Computed values

[r2SCAN meta-GGA] silicon(IV) oxide (space group P2_1/c, No. 14) (remark: without LO-TO splitting): highest-frequency Γ mode without LO–TO splitting = 1264 cm^-1 [experiment: SiO2 (P42/mnm): highest zone-centre phonon 966.2 cm⁻¹ (Raman)]
[DFT (PBEsol)] Cu2ZnPbS2Se2 (space group Fmm2, No. 42) (remark: without LO-TO splitting): highest-frequency Γ mode without LO–TO splitting = 295 cm^-1
[r2SCAN meta-GGA] Mg2PbSe4 (space group I-42m) (remark: without LO-TO splitting): highest-frequency Γ mode without LO–TO splitting = 281 cm^-1
[r2SCAN meta-GGA] Mn2CoGe (space group Imm2, No. 44) (remark: without LO-TO splitting): highest-frequency Γ mode without LO–TO splitting = 272 cm^-1
[r2SCAN meta-GGA] sodalite-type Sr4Al6O12S (remark: without LO-TO splitting): highest-frequency Γ mode without LO–TO splitting = 930 cm^-1
[r2SCAN meta-GGA] Zn4S2SeTe (space group I-42m) (remark: without LO-TO splitting): highest-frequency Γ mode without LO–TO splitting = 293 cm^-1
[DFT (PBEsol)] Ta2PtCu3 (space group R-3m, No. 166) (remark: without LO-TO splitting): highest-frequency Γ mode without LO–TO splitting = 354 cm^-1
[HSE06 hybrid DFT] ordered WSi0.5Ge0.5 (space group P2/m, No. 10) (remark: without LO-TO splitting): highest-frequency Γ mode without LO–TO splitting = 379 cm^-1
[r2SCAN meta-GGA] Co2ZnSn (space group Fm-3m, No. 225), biaxially strained by +0.8% in the (110) plane (remark: without LO-TO splitting): highest-frequency Γ mode without LO–TO splitting = 230 cm^-1
[r2SCAN meta-GGA] La2GeS5 (space group P2_1/c, No. 14) (remark: without LO-TO splitting): highest-frequency Γ mode without LO–TO splitting = 431 cm^-1
[DFT (PBEsol)] TaTi3O8 (space group R-3) (remark: without LO-TO splitting): highest-frequency Γ mode without LO–TO splitting = 695 cm^-1
[DFT (PBEsol)] Ru3Cu2Al5 (space group P2/m) (remark: without LO-TO splitting): highest-frequency Γ mode without LO–TO splitting = 413 cm^-1
[HSE06 hybrid DFT] Ba6NiAu (space group P-31c, No. 163) (remark: without LO-TO splitting): highest-frequency Γ mode without LO–TO splitting = 97 cm^-1
[PET-OMAD-S (machine-learned potential)] Cu4As (space group I4/m), +2.4% uniaxial strain along [110] (remark: without LO-TO splitting): highest-frequency Γ mode without LO–TO splitting = 198 cm^-1
[r2SCAN meta-GGA] barite-type lead(II) chromate (remark: has imaginary modes; without LO-TO splitting): highest-frequency Γ mode without LO–TO splitting = 980 cm^-1 [experiment: PbCrO4 (P21/c): highest zone-centre phonon 879 cm⁻¹ (295 K, Raman scattering)]
[HSE06 hybrid DFT] Mo2TiSi3 (space group Amm2) (remark: without LO-TO splitting): highest-frequency Γ mode without LO–TO splitting = 408 cm^-1
[HSE06 hybrid DFT] ScRh3 (space group Pm-3m), on the lattice of TaRh3 (remark: without LO-TO splitting): highest-frequency Γ mode without LO–TO splitting = 257 cm^-1
[r2SCAN meta-GGA] SrPdCu4 (space group P-6m2, No. 187) (remark: without LO-TO splitting): highest-frequency Γ mode without LO–TO splitting = 240 cm^-1
[SevenNet-l3i5 (machine-learned potential)] NiVP2 (space group P6_3/mmc, No. 194) (remark: without LO-TO splitting): highest-frequency Γ mode without LO–TO splitting = 348 cm^-1
[HSE06 hybrid DFT] MgPdZn2 (space group I4/mmm) (remark: without LO-TO splitting): highest-frequency Γ mode without LO–TO splitting = 276 cm^-1
[SevenNet-l3i5+D3(BJ) (machine-learned potential)] CaMg5P4 (space group P-3m1), +2.4% biaxial strain in the (0001) plane (remark: without LO-TO splitting): highest-frequency Γ mode without LO–TO splitting = 298 cm^-1
[r²SCAN+rVV10] ordered SrTe0.5Se0.5 (space group R-3m, No. 166) (remark: without LO-TO splitting): highest-frequency Γ mode without LO–TO splitting = 160 cm^-1
[SevenNet-0 (machine-learned potential)] Ni3Al2Bi (space group P-6m2) (remark: without LO-TO splitting): highest-frequency Γ mode without LO–TO splitting = 300 cm^-1
[PET-OMat-S (machine-learned potential)] Sn2BiScSe2S3 (space group Cm, No. 8) (remark: without LO-TO splitting): highest-frequency Γ mode without LO–TO splitting = 265 cm^-1